[HSE06+D3] zinc-blende CdS in F4̄3m, #216: ΔE_f = -0.7 eV atom⁻¹; vs observed: formation enthalpy -148 kJ/mol (at 298 K, by oxide melt solution calorimetry)